First-principles data

wurtzite BeSe | r2SCAN meta-GGA | powder d: 2.35 pm/V | largest d with pump and harmonic polarised alike: 5.53 pm/V | Miller ratio: 0.025 pm/V
DyHg (Pm-3m) | r2SCAN meta-GGA | mean Bader basin volume (Dy): 18.3 Å³ | mean Bader basin volume (Hg): 31.9 Å³
double perovskite La2NiRuO6 | r²SCAN+U | nearest neighbours (Ru–O): 2.00 Å | nearest neighbours (Ni–O): 2.05 Å | nearest neighbours (La–O): 2.39 Å
MgCd$_3$O$_4$ (P-43m), uniaxial [110] strain of +0.75% | HSE12 | lowest optical phonon at the zone centre (negative if imaginary): 87.95 cm⁻¹
NbAs (I41md) | r2SCAN meta-GGA | shear modulus: 97.2 GPa | Young's modulus: 245 GPa | Poisson ratio: 0.26 | density: 7.92 g/cm³ | hydrostatic bulk modulus: 170 GPa | universal anisotropy index: 0.50 [experiment: density = 7.93 g/cm³ (tetragonal), bulk modulus = 179.6 GPa (tetragonal, powder, 300 K, high-pressure XRD)]
Pd(001)/Mg$_2$SiO$_4$(100) (olivine structure) interface | r²SCAN+rVV10 | spacing: 2.03 Å
TiNb2MoS8 (Imm2), at 1.5 GPa | rev-vdW-DF2 | density of states within about 0.4 eV of the Fermi level: 0.646 states/eV per atom
Ca$_3$PuO$_6$ (R-3) | r2SCAN meta-GGA | electron density of states mass: 14 m_e | effective density of conduction states at 300 K: 1.3e+21 per cm³ | distance to the next conduction band of its spin: 0.00 eV | distance to the conduction bottom of the other spin: 0.59 eV | hole mass: 21 m_e | hole density of states mass: 8.3 m_e
BaInCrF$_6$ (P3m1) | r²SCAN+U | vibrational free energy (50 K): 42 meV/atom | vibrational free energy (100 K): 38 meV/atom | vibrational free energy (200 K): 20 meV/atom | vibrational free energy (298 K): -7 meV/atom | vibrational free energy (600 K): -132 meV/atom | vibrational free energy (1000 K): -355 meV/atom
SiTeI (C2/m) | r²SCAN+rVV10 | field gradient Vzz (Si): -3.03 ×10²¹ V/m² | field gradient's asymmetry (Si): 0.15 | field gradient Vzz (Te): -60.9 ×10²¹ V/m² | field gradient's asymmetry (Te): 0.43 | field gradient Vzz (I): 77.1 ×10²¹ V/m² | field gradient's asymmetry (I): 0.08
MgSb4Se7 (C2/m) | r²SCAN + spin-orbit coupling | r2SCAN gap with the coupling: 0.42 eV
BaCaMo4O8 (Amm2) | HSE06 hybrid DFT | theoretical band gap: 0.00 eV